First-principles data

Q: What does HSE06 with spin–orbit coupling give for Cd0.125Mg0.875Se/InAs0.5P0.25Sb0.25 on InAs(110) (remark: this method failed a lab check: barrier for electrons)?
A: The electron barrier from the first layer into the second is -0.894 eV.

Q: What does r2SCAN give for tetragonal Ni₂P₂Sr (I4/mmm)?
A: The shear modulus is 43.2 GPa, the Young's modulus is 110 GPa, the Poisson ratio is 0.27, the density is 5.28 g/cm³, the hydrostatic bulk modulus is 77.9 GPa and the universal anisotropy index is 1.0.

Q: What does HSE06 give for M-type hexaferrite LaFe₁₂O₁₉?
A: The sizes of the largest moments within atomic spheres (Fe) is 3.98 μB and the sizes of the largest moments within atomic spheres (O) is 0.39 μB.

Task: estimate the r2SCAN result for Y2Pd3Cu2 (C2/m).
Answer: states at the Fermi level 0.41 per eV per atom

Q: What does r2SCAN+U give for monoclinic lithium cerium tetraphosphate (LiCeP₄O₁₂) (C2/c)?
A: The volume is 12.9 Å³/atom.
As measured, it has a volume of 12.89 Å³/atom (298 K, diffraction).

Q: What does PBEsol give for Co4Al3Ge (P4/mmm) (remark: without LO-TO splitting)?
A: The highest zone-center phonon is 385 cm-1.

Q: What does r2SCAN give for orthorhombic Rh₅VZr₆ (Immm)?
A: The mean Bader charge (Zr) is 1.46 e, the mean Bader charge (V) is 0.08 e and the mean Bader charge (Rh) is -1.76 e.

Q: What does HISS+SOC give for tetragonal Cu₂MgY₂ (P4/mbm) (remark: doubtful)?
A: The density of states within about 0.2 eV of the Fermi level is 0.796 states/eV per atom.

Q: What does vdW-DF-cx give for rhombohedral Br₂SSr₂ (R3̄m)?
A: The elastic constant C13 is 9.55 GPa, the elastic constant C33 is 20.80 GPa, the elastic constant C44 is 7.51 GPa and the Poisson's ratio (Hill average) is 0.251.

Q: What does HSE06 give for monoclinic LiMoO₄Tl (Cm)?
A: The calculated band gap is 4.71 eV.

Task: estimate the r2SCAN+rVV10 result for monoclinic K₃NpS₆Sn₂ (C2/m).
Answer: magnetic moment 0.00 μB/atom

Q: What does r2SCAN+rVV10 give for Os (0001) in contact with B-terminated ScB₂ (0001)?
A: The work of separation is 5.72 J/m², the work of adhesion (at most twice the metal's surface energy) is 5.72 J/m², the contact angle is 55 degrees and the spacing is 1.81 Å.